Q: What does DFT (r2SCAN) give for dicalcium germanide (space group Pnma)?
A: The calculated VBM–CBM gap is 0.60 eV.

Task: estimate the GW (G0W0@PBE) result for wurtzite germanium carbide (space group P6₃mc) (+2% (0001) biaxial strain).
Answer: calculated VBM–CBM gap 2.86 eV

Task: estimate the r2SCAN0 result for Fr2NaLaCl6 (space group P-3m1).
Answer: calculated VBM–CBM gap 7.24 eV

Q: What does DFT (PBEsol) give for Ca3AgAl5 (space group P-3m1)?
A: The calculated VBM–CBM gap is 0.00 eV.

Task: estimate the DFT-LDA result for Al₂GaBN₄ (space group I4̄2m) (+1.6% biaxial strain parallel to (100), zero out-of-plane strain).
Answer: calculated VBM–CBM gap 3.00 eV

Task: estimate the DFT (r2SCAN) result for Al₂YC₂ (space group P6₃/mmc).
Answer: calculated VBM–CBM gap 0.00 eV

Q: What does DFT (r2SCAN) give for CsCl-type ZnPd (spin polarisation off)?
A: The calculated VBM–CBM gap is 0.00 eV.

Task: estimate the DFT (r2SCAN) result for TiZrBa₂O₆ (space group P4mm).
Answer: calculated VBM–CBM gap 2.86 eV
As measured, TiZrBa2O6 (alloy, Pm-3m) has a band gap of 3.3 eV (diffuse reflectance).